First-principles data

At the r2SCAN+rVV10 level, AgSnAsTe3 (space group P21/m) shows an E$_{form}$ of -0.07 eV atom⁻¹.
At the r2SCAN meta-GGA level, molybdenum nickel boride (MoNiB) (space group P2$_1$/m) shows an E$_{form}$ of -0.37 eV atom⁻¹.
According to PET-OMat-S (machine-learned potential), Nb2NiSi2 (space group Immm) has an E$_{form}$ of -0.70 eV atom⁻¹.
At the r2SCAN+rVV10 level, C$_2$H$_7$GdO$_8$S (space group P$\bar{1}$) shows an E$_{form}$ of -1.45 eV atom⁻¹.
At the DFT-LDA level, RbCdSbBr3Cl3 (space group P1) (remark: doubtful: it includes the strain energy of another functional's geometry) shows an E$_{form}$ of -1.28 eV atom⁻¹.
According to r2SCAN meta-GGA, Cu$_2$GeTeSe$_2$ (space group Imm2) has an E$_{form}$ of -0.24 eV atom⁻¹.
At the r2SCAN meta-GGA level, zinc ruthenium arsenide (ZnRuAs) (space group P4/nmm) shows an E$_{form}$ of -0.25 eV atom⁻¹.
At the DFT-LDA level, Sn$_2$Sb$_2$Te$_5$ (space group P$\bar{3}$m1) shows an E$_{form}$ of -0.18 eV atom⁻¹.
According to HSE06 hybrid DFT, InBAl$_4$P$_2$Sb$_4$ (space group Pmm2) (1/1 superlattice) (remark: doubtful: it includes the strain energy of another functional's geometry) has an E$_{form}$ of -0.13 eV atom⁻¹.
At the rev-vdW-DF2 level, platinum antimonide (PtSb$_2$) (space group Fm$\bar{3}$m) shows an E$_{form}$ of -0.14 eV atom⁻¹. In the lab, PtSb2 (Pa-3) shows a formation enthalpy of -159.6 kJ/mol, or -0.5514 eV/atom (powder, high-temperature direct synthesis calorimetry).
According to r2SCAN meta-GGA, Sc$_4$AgAl$_{12}$ intermetallic (space group Im$\bar{3}$m) has an E$_{form}$ of -0.38 eV atom⁻¹.
According to r2SCAN meta-GGA, Mn5Ge2SiB (space group Cmcm) has an E$_{form}$ of -0.24 eV atom⁻¹.
At the optB88-vdW level, Zr$_2$Sn intermetallic (space group I4/mcm) (remark: doubtful: it includes the strain energy of another functional's geometry) shows an E$_{form}$ of -0.38 eV atom⁻¹.
At the r2SCAN meta-GGA level, CaIr$_2$RhAl$_4$ intermetallic (space group R$\bar{3}$m) shows an E$_{form}$ of -0.88 eV atom⁻¹.
According to r2SCAN meta-GGA, HgIr2S4 (space group Fd-3m) has an E$_{form}$ of -0.47 eV atom⁻¹.
At the r2SCAN meta-GGA level, lanthanum palladium gallium germanide (LaPd$_2$GaGe) (space group P4/nmm) shows an E$_{form}$ of -0.89 eV atom⁻¹.
At the DFT (PBEsol) level, CuGeSiP$_3$ (space group Cm) (Cm ordered phase, 57% dissimilar pairs) shows an E$_{form}$ of -0.12 eV atom⁻¹.
According to optB86b-vdW, gallium sulfide (GaS$_2$) (space group Pmm2) has an E$_{form}$ of -0.42 eV atom⁻¹.
According to r2SCAN+rVV10, cesium strontium copper bromide (Cs$_2$SrCuBr$_6$) (space group P4/mmm) has an E$_{form}$ of -1.64 eV atom⁻¹.
According to r2SCAN meta-GGA, C40 VSi$_2$ has an E$_{form}$ of -0.47 eV atom⁻¹. In experiments on it, the formation enthalpy is -125.52 kJ/mol (298 K).
At the PET-OMat-S (machine-learned potential) level, ReGa (space group P213) shows an E$_{form}$ of 0.19 eV atom⁻¹.
According to OFR2, Au3AgBi2 (space group I4/mmm) has an E$_{form}$ of 0.09 eV atom⁻¹.
According to r2SCAN+rVV10, HgAlCl5 (space group P-1) has an E$_{form}$ of -1.37 eV atom⁻¹.
At the DFT (PBEsol) level, Hf$_5$Au$_3$ intermetallic (space group P4/mmm) shows an E$_{form}$ of -0.44 eV atom⁻¹.
According to r2SCAN meta-GGA, tantalum oxide (Ta$_2$O$_5$) (space group Cmmm) (optimized from a Cmmm geometry) has an E$_{form}$ of -3.07 eV atom⁻¹. Experimentally, Ta2O5 (phase not stated) has a formation enthalpy of -486 kcal/mol (298 K).
According to r2SCAN meta-GGA, ScFeRh$_{14}$ intermetallic (space group P4/mmm) has an E$_{form}$ of -0.17 eV atom⁻¹.
According to r2SCAN meta-GGA, BiCd$_2$O$_2$(PO$_4$) (space group Cmc2$_1$) has an E$_{form}$ of -1.80 eV atom⁻¹.
At the r2SCAN meta-GGA level, Al4BNP4 (space group R3m) shows an E$_{form}$ of -0.55 eV atom⁻¹.
At the r2SCAN meta-GGA level, yttrium iridium platinum germanide (Y$_2$IrPt$_3$Ge$_4$) (space group P$\bar{4}$m2) shows an E$_{form}$ of -0.92 eV atom⁻¹.
At the r2SCAN meta-GGA level, Mg$_7$Ga$_4$ intermetallic (space group P$\bar{6}$m2) shows an E$_{form}$ of -0.14 eV atom⁻¹.
According to rVV10, terbium scandium oxide (TbScO$_3$) (space group Pnma) has an E$_{form}$ of -3.77 eV atom⁻¹.
According to r2SCAN+rVV10, cesium rhodium selenide (Cs$_2$RhSe$_2$) (space group Immm) has an E$_{form}$ of -0.94 eV atom⁻¹.